DFT results

compound & symmetry & case & measured & functional & result \\
\hline
La2IrZn & P2_1/m, no. 11 & - & - & DFT-r2SCAN & formation energy relative to the convex hull 16 meV per atom; cohesive energy of the solid 4.72 eV/atom; DOS at the Fermi level 0.84 per eV per atom; band value of the electronic specific heat coefficient 7.92 mJ/(mol K²); crystal density 8.69 g/cm3; DFT+SOC formation energy -0.595 eV/atom \\
Y2Fe17N3 & P63/mmc & - & - & DFT-r2SCAN & formation energy relative to the convex hull 114 meV per atom; cohesive energy of the solid 4.90 eV/atom; DOS at the Fermi level 0.41 per eV per atom; band value of the electronic specific heat coefficient 21.3 mJ/(mol K²); crystal density 7.09 g/cm3 \\
titanium monosulphide (TiS) & P-6m2, no. 187 & biaxially strained by +0.8% in the (11-20) plane & - & PBEsol+DMFT & electronic specific heat coefficient 0.862 mJ/(mol K²) \\
iron monogermanide (FeGe) & Pm-3m, no. 221 & - & FeGe (P213): Sommerfeld coefficient 10.6 mJ/(mol K²) (at low temperatures, from the heat capacity, on single crystals) & PBEsol+DMFT & electronic specific heat coefficient 1.176 mJ/(mol K²) \\
NbPtIn & P-62m, no. 189 & - & - & PBEsol+DMFT & electronic specific heat coefficient 7.407 mJ/(mol K²) \\
Pa2Ni3ZnGe4 & P-4m2 & - & - & DFT-r2SCAN & formation energy relative to the convex hull 16 meV per atom; cohesive energy of the solid 4.90 eV/atom; DOS at the Fermi level 0.44 per eV per atom; band value of the electronic specific heat coefficient 10.3 mJ/(mol K²); crystal density 10.21 g/cm3; DFT+SOC formation energy -0.539 eV/atom \\
LiV2N3 & Cmcm, no. 63 & - & - & r²SCAN, harmonic & edge wavenumber ratio ν_high/ν_low for the first gap in the r2SCAN lattice vibration spectrum (1 in the absence of a gap) 1; ZPVE (r²SCAN) 75.6 meV per atom; phonon entropy at 298 K calculated with r2SCAN 90.0 J/(mol K) \\
Cu12Au3Zn & P4/mmm, no. 123 & - & - & DFT-r2SCAN & formation energy relative to the convex hull 8 meV per atom; cohesive energy of the solid 3.70 eV/atom; DOS at the Fermi level 0.28 per eV per atom; band value of the electronic specific heat coefficient 10.7 mJ/(mol K²); crystal density 11.54 g/cm3; DFT+SOC formation energy -0.054 eV/atom \\
TaMoMn4 & F-43m & - & - & DFT-r2SCAN & formation energy relative to the convex hull 110 meV per atom; cohesive energy of the solid 4.38 eV/atom; DOS at the Fermi level 1.03 per eV per atom; band value of the electronic specific heat coefficient 14.58 mJ/(mol K²); crystal density 9.77 g/cm3; DFT+SOC formation energy 0.036 eV/atom \\
RhOF & Pmmn, no. 59 & - & - & r²SCAN+rVV10 & vibrational entropy at 50 K 3.0 J/(mol K); vibrational entropy at 100 K 11.4 J/(mol K); vibrational entropy at 200 K 32.7 J/(mol K); vibrational entropy at 298 K 52.5 J/(mol K); vibrational entropy at 600 K 96.9 J/(mol K); vibrational entropy at 1000 K 133.2 J/(mol K) \\
Sc6As3TeS2 & C2/m, no. 12 & - & - & DFT-r2SCAN & formation energy relative to the convex hull 52 meV per atom; cohesive energy of the solid 5.13 eV/atom; DOS at the Fermi level 0.39 per eV per atom; band value of the electronic specific heat coefficient 11.0 mJ/(mol K²); crystal density 4.65 g/cm3; DFT+SOC formation energy -1.714 eV/atom \\
ScNiSi & Pnma, no. 62 & - & - & a learned potential, quasi-harmonic to first order, at constant pressure, on a structure that the potential relaxed and DFT didn't & constant-pressure heat capacity at 300 K from a machine-learning potential 67.8 J/(mol K) \\
CoPt5 & P4/mmm, no. 123 & - & - & PBEsol+DMFT & electronic specific heat coefficient 64.26 mJ/(mol K²) \\
Sc11Ru4 & Fm-3m, no. 225 & - & - & DFT-r2SCAN & formation energy relative to the convex hull 0.0 meV per atom; cohesive energy of the solid 5.04 eV/atom; DOS at the Fermi level 0.45 per eV per atom; band value of the electronic specific heat coefficient 16.1 mJ/(mol K²); crystal density 5.03 g/cm3 \\
Sr2TaP2 & Pmmn & - & - & PET-MAD, harmonic, on a structure that the potential relaxed and DFT didn't & MLIP ratio of the top to the bottom of the first phonon gap (1 if gapless) 1; zero-point energy from a machine-learned potential 30.8 meV per atom; S_vib (298 K, MLIP) 174.0 J/(mol K) \\
Gd2ZnGa3 & Cm, no. 8 & - & - & DFT-r2SCAN & formation energy relative to the convex hull 16 meV per atom; cohesive energy of the solid 3.68 eV/atom; DOS at the Fermi level 0.23 per eV per atom; band value of the electronic specific heat coefficient 3.18 mJ/(mol K²); crystal density 8.07 g/cm3 \\
In2HfO5 & P2_1/c, no. 14 & - & - & PET-MAD, harmonic, on a structure that the potential relaxed and DFT didn't & MLIP ratio of the top to the bottom of the first phonon gap (1 if gapless) 1; zero-point energy from a machine-learned potential 62.4 meV per atom; S_vib (298 K, MLIP) 164.8 J/(mol K) \\
Nb3Si2 & P4/mbm, no. 127 & - & - & DFT-r2SCAN & formation energy relative to the convex hull 16 meV per atom; cohesive energy of the solid 6.43 eV/atom; DOS at the Fermi level 0.66 per eV per atom; band value of the electronic specific heat coefficient 7.75 mJ/(mol K²); crystal density 7.01 g/cm3 \\
Mg5VO6 & C2/m, no. 12 & element: V & - & harmonic phonons (r²SCAN, with PBEsol+U's Born charges) & edge wavenumber ratio ν_high/ν_low for the first gap in the r2SCAN lattice vibration spectrum (1 in the absence of a gap) 1; ZPVE (r²SCAN) 72.6 meV per atom; phonon entropy at 298 K calculated with r2SCAN 168 J/(mol K); harmonic heat capacity CV at 298 K (r2SCAN) 223 J/(mol K); V phonon band center from r2SCAN 286 cm⁻¹; mean force constant of V (r2SCAN) 279 N/m \\
rhombohedral PdAl & - & - & density 7.75 g/cm³ (rhombohedral, 298 K, X-ray density, X-ray diffraction) & DFT-r2SCAN & formation energy relative to the convex hull 6 meV per atom; cohesive energy of the solid 4.77 eV/atom; DOS at the Fermi level 0.21 per eV per atom; band value of the electronic specific heat coefficient 0.98 mJ/(mol K²); crystal density 7.73 g/cm3 \\
ScCu3O6 & Cmmm & -0.5% uniaxial strain along [010] & - & PBEsol+DMFT & electronic specific heat coefficient 26.41 mJ/(mol K²) \\
Hf2RuZn & P4/mmm, no. 123 & - & - & DFT-r2SCAN & formation energy relative to the convex hull 34 meV per atom; cohesive energy of the solid 5.64 eV/atom; DOS at the Fermi level 0.25 per eV per atom; band value of the electronic specific heat coefficient 2.36 mJ/(mol K²); crystal density 12.55 g/cm3; DFT+SOC formation energy -0.526 eV/atom \\
Sr3AlSn3 & C2/m, no. 12 & - & - & DFT-r2SCAN & formation energy relative to the convex hull 27 meV per atom; cohesive energy of the solid 3.33 eV/atom; DOS at the Fermi level 0.25 per eV per atom; band value of the electronic specific heat coefficient 4.13 mJ/(mol K²); crystal density 4.81 g/cm3; DFT+SOC formation energy -0.656 eV/atom \\
CaBi2IrO8 & Cmmm, no. 65 & - & - & DFT-r2SCAN & formation energy relative to the convex hull 82 meV per atom; cohesive energy of the solid 4.34 eV/atom; DOS at the Fermi level 0.11 per eV per atom; band value of the electronic specific heat coefficient 3.2 mJ/(mol K²); crystal density 7.88 g/cm3; DFT+SOC formation energy -1.226 eV/atom \\
Ba2AgAu3Bi4 & P-4m2, no. 115 & - & - & r²SCAN+rVV10 & formation energy relative to the convex hull 24 meV per atom; cohesive energy of the solid 3.47 eV/atom; DOS at the Fermi level 0.36 per eV per atom; band value of the electronic specific heat coefficient 8.5 mJ/(mol K²); crystal density 10.51 g/cm3; DFT+SOC formation energy -0.519 eV/atom \\
HgZnGeS4 & I-4 & - & - & a learned potential, harmonic, on a structure that the potential relaxed and DFT didn't & MLIP ratio of the top to the bottom of the first phonon gap (1 if gapless) 1.07; zero-point energy from a machine-learned potential 39.7 meV per atom; S_vib (298 K, MLIP) 219.8 J/(mol K) \\
CuAu-ordered InAlAs2 & P-4m2, no. 115 & - & - & r²SCAN+rVV10, quasi-harmonic to first order, at constant pressure, with the electrons' part, if any & heat capacity at constant pressure at 300 K (r2SCAN) 92.0 J/(mol K) \\
Pa3Ru2RhGa3 & P-62m, no. 189 & - & - & DFT-r2SCAN & formation energy relative to the convex hull 0.0 meV per atom; cohesive energy of the solid 5.80 eV/atom; DOS at the Fermi level 0.69 per eV per atom; band value of the electronic specific heat coefficient 14.67 mJ/(mol K²); crystal density 11.92 g/cm3; DFT+SOC formation energy -0.761 eV/atom \\
LaCo9Si4 & I4/mcm & double counting: fixed, bands: pbesol, kelvin: 600 & LaCo9Si4 (I4/mcm): band gap 0 eV (a metal, no gap), Sommerfeld coefficient 200 mJ/(mol K²) (roughly, from the heat capacity, on a polycrystal) & PBEsol+DMFT at 600 K with a fixed double counting, paramagnetic & PM-state E_gap (DMFT) 0.0 eV; DMFT mass enhancement 1.58; linear specific-heat coefficient γ (DMFT, per f.u.) 68.4 mJ/(mol K²); largest long-lived local moment along one axis in paramagnetic DMFT 0.36 μB; largest DMFT instantaneous local moment m_inst along the spin quantisation axis 1.46 μB \\
Ta2CuCo3Ni2 & Cmmm, no. 65 & - & - & PBEsol+DMFT & electronic specific heat coefficient 5.288 mJ/(mol K²) \\
Sc3Ag & Immm, no. 71 & - & - & DFT-r2SCAN & formation energy relative to the convex hull 49 meV per atom; cohesive energy of the solid 3.84 eV/atom; DOS at the Fermi level 1.08 per eV per atom; band value of the electronic specific heat coefficient 10.16 mJ/(mol K²); crystal density 4.53 g/cm3 \\
YPdIn & P-62m & - & - & DFT-r2SCAN & formation energy relative to the convex hull 0.0 meV per atom; cohesive energy of the solid 4.44 eV/atom; DOS at the Fermi level 0.76 per eV per atom; band value of the electronic specific heat coefficient 5.37 mJ/(mol K²); crystal density 7.89 g/cm3 \\